Calculated properties

[r2SCAN+rVV10] glassy Ge21Sb6Se73 (remark: a learned potential made the glass; this method failed its lab check; its conductivities tend to be low): κAF(100 K) = 0.118 W/mK, κAF(150 K) = 0.125 W/mK, κAF(200 K) = 0.128 W/mK, κAF(250 K) = 0.129 W/mK, κAF(400 K) = 0.131 W/mK, κAF(500 K) = 0.132 W/mK
[r2SCAN+U+rVV10] MgAu2O4 (001) surface (I4_1/amd, tetragonal): surface energy γ = 0.7 J/m^2
[r²SCAN] Ti3TaC4 (201) surface (Cmmm, orthorhombic), outermost layer Ti3TaC4, subsurface Ti3TaC4: surface energy γ = 1.7 J/m^2
[r²SCAN] Rh3In2Sb (Cmcm, orthorhombic): bare plasma frequency ωpl = 4.23 eV, root-mean-square Fermi velocity = 6.40 ×10⁵ m/s, electrical resistivity times electron MFP = 18.3 ×10⁻¹⁶ Ω m², minimum plasma frequency = 2.98 eV, plasma frequency along the direction where it is highest = 4.76 eV, ρ × λ (best axis) = 14.6 ×10⁻¹⁶ Ω m²
[r²SCAN] YbCoGa5 (P4/mmm, tetragonal): B0 = 92 GPa
[RPA@PBEsol] MnFe2Pt (I-4m2) (remark: not the ground state; doubtful: it includes the strain energy of another functional's geometry): formation enthalpy = 0.0 eV per atom
[r²SCAN] Gd6IrO12 (0001) surface (R-3, rhombohedral), outermost layer 3 O, subsurface 3 O and 3 Gd: surface energy γ = 0.9 J/m^2
[r²SCAN] NaMg3AlMo5O20 (P-1, triclinic): volume per atom = 14 Å3/atom [observed: volume = 13.68 Å³/atom (diffraction)]
[r²SCAN] AcRePO (P4/nmm, tetragonal): Fermi-level density of states = 0.33 per eV per atom
[GGA-PBEsol] MoTa2VC3 (R3m, rhombohedral): B0 = 291 GPa
[r2SCAN+rVV10] orthorhombic CuSbS2(001) with a tetragonal CuAl2(101) overlayer (remark: this method failed a lab check: work of separation): work of separation = 1.23 J/m^2
[r2SCAN+U+rVV10] Cs3MnI5 (I4/mcm): effective density of states at the valence band edge at 300 K = 1.2e+20 per cm³, energy offset ΔE to the next same-spin valence band = 0.00 eV, absolute energy difference between the majority- and minority-spin VBMs = 0.01 eV
[GGA-PBEsol] KInS2 (R3m) (remark: without LO-TO splitting): ω_max(Γ) = 282 cm-1
[r²SCAN] Ho2HgO4 (C2/m): average on-site force constant of Ho = 236 N/m, average on-site force constant of Hg = 258 N/m, average on-site force constant of O = 179 N/m
[HSE] Li4BiInO6 (C2): calculated band-gap energy = 3.4 eV
[r²SCAN] Sc2Co3Al9 (Cmcm, orthorhombic): Fermi-level density of states = 0.41 per eV per atom
[r2SCAN+U] Sr3MnTi2O9 (P-3m1): B0 = 188 GPa
[r2SCAN with spin–orbit coupling] Ta2Rh2GaSb (I-42d) (remark: The undoped crystal's own electrons and holes change the coefficient by 10 μV/K or more up to 10¹⁹ per cm³ at 900 K, and the second set's often at heavier doping and lower temperature too. Those values, of which some even have their sign reversed, hang on the gap, and on giving electrons and holes the same relaxation time. HSE06 gives these bands a gap of 1.27 eV): intrinsic conductivity normalised by the relaxation time τ at 600 K = 0.0012 ×10¹⁸ per Ω m s, intrinsic conductivity normalised by the relaxation time τ at 900 K = 0.047 ×10¹⁸ per Ω m s
[r²SCAN] Ag2InGaO4 (P-3m1): effective mass of electrons = 0.33 m_e
[r2SCAN+D3] Cs2KMnF6 (Fm-3m, cubic): local spin moment on Mn = 3.26 Bohr magnetons
[r2SCAN+U and HSE06] NaCrSi2O6 (C2/c): ωLO,max = 1175 cm-1
[DD-RSH-CAM] NaInSeTe (Cc, monoclinic), neutral Te vacancy (VTe), supercell of 32 atoms: calculated largest gap near EF = 2.766 eV, calculated HOMO-LUMO gap = 2.766 eV
[r²SCAN] CaMg8Ni4 (I4/mmm, tetragonal): volume-normalised absorption cross-section of a small spherical particle in water over 400–700 nm = 15 μm²/μm³, volume-normalised absorption cross-section of a small spherical particle in water over 700–1350 nm = 5.2 μm²/μm³
[HSE06 with spin–orbit coupling] Ba3LaScS6 (R-3c, rhombohedral), hole carriers: Seebeck coefficient α for a doping density of 1e+18/cm³ at 300 K = 634 μV/K, Seebeck coefficient α for a doping density of 1e+19/cm³ at 300 K = 438 μV/K, Seebeck coefficient α for a doping density of 1e+20/cm³ at 300 K = 251 μV/K, Seebeck coefficient α for a doping density of 1e+21/cm³ at 300 K = 110 μV/K